Table 8. Electron affinity of some elements
Element	EA (eV)
gadolinium	0.21
terbium	0.13
dysprosium	0.015
ytterbium	unbound